Simulation summary

## ordered Sc0.5Ga0.5N [P-4m2], on the lattice of ScAlN2
GW (G0W0 from PBEsol) results
computed Eg: 3.16 eV

## thorium rhodium arsenide (ThRh6As4) [P-6m2]
DFT (PBEsol) results
V/N: 15.6 A^3/atom

## intermetallic LiMgPtSn [F-43m], (210) face
r2SCAN meta-GGA results
surface energy: 1.02 J/m^2

## hexagonal diamond Si
DFT (PBEsol) results
V/N: 20.0 A^3/atom
experimental value: Si (Fd-3m): volume = 20.02 Å³/atom (298 K, diffraction)

## ordered Na0.25Li0.75I [P3m1]
r²SCAN+rVV10 results
magnetic moment per atom: 0.00 μ_B/atom

## DyHS [P-6m2]
the free ion's multiplets results
free-ion μ_eff of the f ion at 300 K: 10.6 Bohr magnetons

## yttrium aluminum carbide (YAl3C3) [P6_3/mmc]
r2SCAN meta-GGA results
mass density: 3.91 g/cm^3
energy above the lowest-energy combination of other phases: -80 meV/atom
cohesive energy per atom: 5.82 eV per atom

## B2 YZn [Pm-3m]
r2SCAN meta-GGA results
ρ(300 K): 40.1 micro-ohm cm
experimental value: resistivity = 30 μΩ cm (β' (ordered beta-brass type), single crystal, 298 K, approximate value)